Calculated properties

triclinic Ca8In3 (P-1, No. 2)
functional: r²SCAN
remark: the magnetic order is undecided
maximum local magnetic moment: 0.10 μ_B
saturation magnetization: 0.02 T
spin polarization ratio at the Fermi energy (absolute value): 38 %

triclinic CoAl15Sn8O32 (P1, No. 1)
functional: r²SCAN
remark: the magnetic order is undecided
maximum local magnetic moment: 2.72 μ_B
saturation magnetization: 0.06 T
energy of the lowest non-ferromagnetic order relative to the ferromagnetic state: 0.0 meV per magnetic atom

orthorhombic FePt2TaO8 (Immm, No. 71)
functional: r2SCAN+U
maximum local magnetic moment: 3.98 μ_B
saturation magnetization: 0.00 T
energy of the lowest non-ferromagnetic order relative to the ferromagnetic state: -15 meV per magnetic atom

orthorhombic U2Mo (Fmmm, No. 69)
functional: r²SCAN
maximum local magnetic moment: 0.10 μ_B
saturation magnetization: 0.00 T
spin polarization ratio at the Fermi energy (absolute value): 0.00 %
energy of the lowest non-ferromagnetic order relative to the ferromagnetic state: -9 meV per magnetic atom

Cu3WO5 (Pc)
functional: r2SCAN+U
remark: the magnetic order is undecided
maximum local magnetic moment: 0.60 μ_B
saturation magnetization: 0.10 T
energy of the lowest non-ferromagnetic order relative to the ferromagnetic state: 0.0 meV per magnetic atom

YCo5 (P6/mmm)
functional: r²SCAN
maximum local magnetic moment: 1.86 μ_B
saturation magnetization: 1.12 T
spin polarization ratio at the Fermi energy (absolute value): 79 %
experiment: ordered moment = 1.77 μB (for Co, polarized neutron diffraction), saturation magnetisation = 1.06 T (hexagonal)

triclinic FePdSbO5 (P-1, No. 2)
functional: r2SCAN+U+rVV10
maximum local magnetic moment: 3.87 μ_B
saturation magnetization: 0.00 T
energy of the lowest non-ferromagnetic order relative to the ferromagnetic state: -11 meV per magnetic atom

triclinic Fe5(PO4)4 (P-1, No. 2)
functional: r²SCAN
maximum local magnetic moment: 3.65 μ_B
saturation magnetization: 0.00 T
energy of the lowest non-ferromagnetic order relative to the ferromagnetic state: -11 meV per magnetic atom